{"formula": "wolframite-type nickel tungstate", "xc": "HSE06", "remark": "without LO-TO splitting", "top zone-centre optical mode [1/cm]": 915, "experiment": "highest zone-centre phonon 891 cm⁻¹ (wolframite, monoclinic, powder, Raman)"}
{"formula": "AgIn2SbTe2", "sg": "I-4m2", "xc": "r2SCAN", "remark": "without LO-TO splitting", "top zone-centre optical mode [1/cm]": 177}
{"formula": "AsTe2", "sg": "C2/m", "case": "sheared by +4.5% between the [001] and [010] axes", "xc": "PBEsol+D3(BJ)", "remark": "without LO-TO splitting", "top zone-centre optical mode [1/cm]": 195}
{"formula": "L12 Mn3Sb", "sg": "Pm-3m", "xc": "r2SCAN", "remark": "without LO-TO splitting", "top zone-centre optical mode [1/cm]": 226}
{"formula": "Ba2AuIn3", "sg": "Cm", "case": "+3% biaxial strain in the (001) plane, other dimensions held", "xc": "PBEsol", "remark": "without LO-TO splitting", "top zone-centre optical mode [1/cm]": 123}
{"formula": "Ta2C", "sg": "P-31m", "xc": "HSE06", "remark": "without LO-TO splitting", "top zone-centre optical mode [1/cm]": 702}
{"formula": "Nb2Mo3", "sg": "I4/mmm", "xc": "SevenNet-0 (machine-learned potential)", "remark": "without LO-TO splitting", "top zone-centre optical mode [1/cm]": 206}
{"formula": "Rb2CsRhF6", "sg": "Fm-3m", "xc": "r2SCAN", "remark": "without LO-TO splitting", "top zone-centre optical mode [1/cm]": 555}
{"formula": "CuAgHgSnSe2Te2", "sg": "C2", "case": "biaxial ε∥ = +0.8%, (010) plane", "xc": "PET-OMat-S (machine-learned potential)", "remark": "without LO-TO splitting", "top zone-centre optical mode [1/cm]": 189}
{"formula": "Ca2AgFeO3Se", "sg": "P4/nmm", "xc": "r2SCAN", "remark": "has imaginary modes; without LO-TO splitting", "top zone-centre optical mode [1/cm]": 685}
{"formula": "AuInI4", "sg": "I-4", "xc": "MACE-MPA-0 (machine-learned potential)", "remark": "without LO-TO splitting", "top zone-centre optical mode [1/cm]": 160}
{"formula": "ZrPtCoAl", "sg": "F-43m", "xc": "r2SCAN", "remark": "not the ground state; without LO-TO splitting", "top zone-centre optical mode [1/cm]": 266}
{"formula": "InGa2B2As5", "sg": "R3m", "xc": "r2SCAN", "remark": "without LO-TO splitting", "top zone-centre optical mode [1/cm]": 623}
{"formula": "VTa3Nb2C6", "sg": "P3m1", "xc": "MACE-MPA-0 (machine-learned potential)", "remark": "without LO-TO splitting", "top zone-centre optical mode [1/cm]": 685}
{"formula": "Cu5As", "sg": "Cmmm", "case": "using the Fe5As cell parameters", "xc": "PBEsol", "remark": "without LO-TO splitting", "top zone-centre optical mode [1/cm]": 281}
{"formula": "InGa5AlP7", "sg": "R3m", "case": "using the InGa5AlAs7 cell parameters", "xc": "r2SCAN", "remark": "without LO-TO splitting", "top zone-centre optical mode [1/cm]": 404}